Compound	Symmetry	expt.	Functional	Remark	Highest phonon wavenumber at q = 0 (without LO–TO splitting) [cm^-1]
AgKF3	Pnma, No. 62	highest zone-centre phonon 464 cm⁻¹ (powder, 123 K, Raman)	r²SCAN	without LO-TO splitting	457
Sb4O5Br2	P21/c, No. 14	-	r²SCAN	without LO-TO splitting	830